DFT results

hybrid DFT (HSE06) run on Ga2TeSe2 [Cc] finished: calculated Eg = 1.33 eV
hybrid DFT (HSE06) run on RbZnScTe3 [Cmcm] finished: calculated direct band gap = 1.72 eV
VASP (PBEsol with hybrid band edges) run on 4H-SiC, doped with 10^18.3 cm⁻³ Al, grown at 1700 °C with anion share 1 and 10^−1 bar of hydrogen, annealed at 1200 °C (remark: hydrogen from H2 or its compound with the anion, whichever gives it the lower chemical potential) finished: log₁₀(p/cm⁻³) = 16.09, thermal ionisation energy of the acceptor = 0.354 eV, log10 of the compensating charge concentration in cm⁻³ = 13.82, log₁₀ solid solubility (cm⁻³) = 19.64, supersaturation Δμ = -0.941 eV
r²SCAN+rVV10 run on Na4WO5 [P-1] finished: volume per atom = 11.7 Å³ per atom
PBE+D3(BJ) run on InGaSSe [P-3m1], freestanding sheet, 1-layer-thick film finished: surface EA = 4.50 eV
DFT (r2SCAN) run on RbCa2Ta3O10 [Amm2] finished: E_form = -3.14 eV atom⁻¹
optB86b-vdW run on Tl2PdSe2 [Pbam] finished: ρ = 8.72 g/cm3, energy above the lowest-energy combination of other phases = -3 meV per atom
r²SCAN+rVV10 run on Pd2Te2I [P-3m1] finished: net magnetization = 0.00 μ_B/atom
DFT-PBE run on TiTaC2 [R-3m] finished: volume per atom = 10.7 Å³ per atom
WC+SOC run on CaAl2Si2-type BaMg2As2 finished: calculated Eg = 0.95 eV
r²SCAN+U+rVV10 run on lepidocrocite-type VO(OH) [Cmc2_1] finished: calculated direct band gap = 1.63 eV
hybrid DFT (HSE06) run on CaYRh [Pnma] finished: calculated Eg = 0.00 eV
DFT-PBEsol run on B1 PbSe, -2.4% (001) biaxial strain (remark: without LO-TO splitting) finished: highest Γ-point phonon frequency = 83 1/cm; vs expt.: unstrained PbSe (Fm-3m): zone-centre TO phonon 5.4 meV (far-infrared reflection)
DFT-PBE run on hexagonal CdS, P = 3 GPa (remark: doubtful) finished: low-frequency dielectric constant = 9.3; vs expt.: CdS (hexagonal, P63mc) at ambient pressure: static permittivity 8.9 (single crystal)
hybrid DFT (HSE06) run on cubic AlP finished: calculated direct band gap = 4.16 eV; vs expt.: smallest direct gap 3.63 eV (zincblende, at zone centre, extrapolated to 0 K)
GFN1-xTB (tight binding) run on rutile RuO2, P = 6 GPa finished: volume per atom = 10.2 Å³ per atom; vs expt.: RuO2 (P42/mnm) at ambient pressure: volume 10.46 Å³/atom (diffraction)
DFT-PBEsol run on CaAl2Si2 [P-3m1], in the SrAl2Si2 lattice (remark: doubtful) finished: resistivity ρ at 300 K = 66.2 micro-ohm cm
TPSS run on AgCuAl2 [R3m] finished: density of electronic states g(E) within roughly 0.2 eV on either side of the Fermi level = 0.277 states/eV per atom, Fermi velocity averaged over the Fermi surface = 9.079 10⁵ m/s
DFT (r2SCAN) run on TaW2Cu [F-43m] finished: E_form = 0.25 eV atom⁻¹
DFT-PBEsol run on nickeline (NiAs) [P63/mmc] finished: unit-cell parameter a = 3.602 angstrom, lattice constant c = 4.943 angstrom, ρ = 7.989 g/cm3, ⟨dNN⟩ = 2.419 angstrom; vs expt.: a = 3.618, c = 5.034 Å (niccolite, 298 K, X-ray diffraction), density 7.77 g/cm³ (niccolite, hexagonal)
DFT-PBE run on rocksalt CsI finished: calculated Eg = 3.87 eV; vs expt.: CsI (Pm-3m): band gap 6.2 eV
DFT (r2SCAN) run on Li4CaZnFe4O10 [P1] finished: ρ = 3.70 g/cm3, atomisation energy per atom = 4.83 eV atom⁻¹
DFT (r2SCAN) run on HgSe [I4/m] finished: E_form = -0.20 eV atom⁻¹; vs expt.: HgSe (α, F-43m): formation enthalpy -57 kJ/mol (298.15 K, evaluated from vapour pressure, emf and solubility data)
DFT (r2SCAN) run on TbO(OH) [P21/m] finished: ρ = 7.12 g/cm3, energy above the lowest-energy combination of other phases = -27 meV per atom; vs expt.: density 6980 kg/m³ (monoclinic)
DFT (LDA) run on hexagonal Laves phase CaMg2 finished: density of electronic states g(E) within roughly 0.4 eV on either side of the Fermi level = 0.687 states/eV per atom
DFT-PBE run on WMo2Ru [Fm-3m] finished: volume per atom = 15.5 Å³ per atom
EAM (force field) run on auricupride (AuCu3) finished: volume per atom = 13.2 Å³ per atom; vs expt.: volume 13.08 Å³/atom (diffraction)
DFT (r2SCAN) run on RbV2SbO8 [C2/m], spin polarisation off finished: E_form = -2.26 eV atom⁻¹
NEVPT2 run on Sc2TeO6 [P321] finished: ⁴A2→⁴T2 transition energy of Cr³⁺ = 1.94 eV, energy of the ⁴T1(F) ligand-field band of trivalent chromium = 2.94 eV
DFT-PBE run on HgS [P6_3/mmc] (remark: doubtful: it includes the strain energy of another functional's geometry) finished: relative energy vs. the sphalerite-type polymorph = 257.8 meV per atom
r²SCAN+rVV10 run on ReTe2 [P2_1/c] finished: ρ = 10.63 g/cm3, energy above the lowest-energy combination of other phases = 136 meV per atom, atomisation energy per atom = 4.37 eV atom⁻¹; vs expt.: ReTe2 (orthorhombic, Pbca): density 9.712 g/cm³ (calculated from lattice constants)
hybrid DFT (HSE06) run on NaLu2HF6 [P3] finished: net magnetization = 0.00 μ_B/atom